Crystal; Symmetry; Case; experimental value; Functional; Remark; Result
MgAg7; Fm-3m, no. 225; -; -; r2SCAN meta-GGA; -; K0 95 GPa
Ru2Al3; I4/mmm, no. 139; +0.75% axial strain in the [100] direction; -; r2SCAN-L; -; "strain energy 0.709 meV atom⁻¹; uniaxial stress (tension positive) 1.974 GPa"
YBiSe3; R3m; -; -; r2SCAN+rVV10; -; "average net Bader charge per Y atom 1.93 e; average net Bader charge per Bi atom 1.11 e; average net Bader charge per Se atom -1.01 e"
Pnnm CrB4(001) on F-43m GaSb(110); -; -; -; r2SCAN+rVV10 with HSE06 band edges; this method failed a lab check: a barrier's change between two metals on one substrate; "n-type Schottky barrier 0.45 eV; p-type Schottky barrier 0.16 eV"
Na3PaSn2S6; C2/m; -; -; HSE06 hybrid DFT; -; "calculated smallest valence-to-conduction band separation at the same k-point 2.08 eV; calculated fundamental gap including spin–orbit effects 1.89 eV; calculated smallest same-k valence-to-conduction gap with SOC 1.96 eV"
Y2CoIr3Si4; P-4m2, no. 115; -; -; r2SCAN meta-GGA; -; "ε″ (interband, 0.5 eV) 55; ε″ (interband, 0.75 eV) 44; ε″ (interband, 1 eV) 42; ε″ (interband, 1.25 eV) 27; ε″ (interband, 1.5 eV) 26; ε″ (interband, 2 eV) 17"
YMn6Ge6; P6/mmm, no. 191; Vac(Y)^{×} center, Y-rich conditions; -; r2SCAN meta-GGA; -; E_form 3.51 eV
MgCd2Te3; Cc; -; -; r2SCAN+rVV10 and r2SCAN; signs depend on the cell's orientation; "piezoelectric coefficient e11 0.09 C/m2; piezoelectric coefficient e12 -0.09 C/m2; piezoelectric coefficient e13 0.00 C/m2; piezoelectric coefficient e15 0.07 C/m2; piezoelectric coefficient e24 0.07 C/m2; piezoelectric coefficient e26 -0.09 C/m2"
Sr2FeTcO6; I4/m, no. 87; -; -; r2SCAN+U; -; "average net Bader charge per Sr atom 1.64 e; average net Bader charge per Fe atom 1.91 e; average net Bader charge per Tc atom 2.34 e; average net Bader charge per O atom -1.25 e"
tetragonal scheelite BiVO4; -; -; BiVO4 (Pbcn): volume = 13.51 Å³/atom (diffraction); HSE06 hybrid DFT; -; average volume per atom 12.7 Å3/atom
Y6SeO12; R-3, no. 148; -; -; r2SCAN meta-GGA; -; "ab-plane effective electron mass 0.97 m₀; me* along c 1.6 m₀"
Ti7MoN8; Fm-3m; -; -; r2SCAN meta-GGA; -; formation energy -1.74 eV per atom
C16H11ClO; P1, no. 1; -; -; HSE06+BSE; -; "binding energy of the lowest Q = 0 exciton 2.038 eV; optical gap (lowest bright exciton) 2.357 eV"
amorphous Ta0.9Sc0.1O2.4 in contact with GaN; -; -; -; r2SCAN with hybrid band edges; "a learned potential made the glass; this method failed a lab check: barrier for electrons"; electron tunneling barrier 1.258 eV
Sc6Ir5Ag; Immm; -; -; r2SCAN meta-GGA; -; "shear modulus 54.5 GPa; modulus of elasticity 147 GPa; ν 0.35; ρ_calc 10.9 g/cm^3; bulk modulus 161 GPa; universal anisotropy index A^U 2.0"
L12 TaCo3; Pm-3m, no. 221; Vac(Co)^{×} center, Co-rich conditions; -; r2SCAN meta-GGA; -; E_form 1.86 eV
CsAgH3; I4/mmm, no. 139; -; -; HSE06 hybrid DFT; -; frequency of the lowest Γ-point optical mode (negative values denote imaginary frequencies) 47.20 cm⁻¹
Hf2GaZn3; R-3m, no. 166; -; -; r2SCAN meta-GGA; -; average volume per atom 16.2 Å3/atom
Sr2MgIr2; Immm, no. 71; -; -; r2SCAN meta-GGA; -; "ε″ (interband, 3 eV) 9.5; ε″ (interband, 5 eV) 4.9"
CoCu2Al3; P3m1, no. 156; (11-20)-oriented surface, 8.2 Å thin film; -; vdW-DF-cx; -; calculated electronic band gap 0.00 eV
ordered Zn0.75Cd0.25O2; R-3, no. 148; -; -; DFT (PBEsol); -; "polycrystalline P-wave velocity 6.185 km s⁻¹; transverse acoustic velocity vT in polycrystalline form 3.124 km s⁻¹; ΘD (elastic) 479.1 K"
CsPbAs; R3m; -; -; r2SCAN+rVV10; -; calculated electronic band gap 0.65 eV
Se2O2F2; C2, no. 5; -; -; r2SCAN+rVV10; -; "electric field gradient Vzz at Se 43.2 ×10²¹ V/m²; electric field gradient asymmetry η at the selenium nucleus 0.69; electric field gradient Vzz at O 14.4 ×10²¹ V/m²; electric field gradient asymmetry η at the oxygen nucleus 0.09; O quadrupolar coupling magnitude 8.94 MHz; highest NQR transition frequency for O 2.68 MHz"
LaZn2Ga; Amm2, no. 38; -; -; r2SCAN meta-GGA; -; "gallium 4s occupation number per atom 1.2; band center ε_4s − EF of occupied Ga states -6.39 eV; gallium 4p occupation number per atom 2.6; band center ε_4p − EF of occupied Ga states -2.52 eV"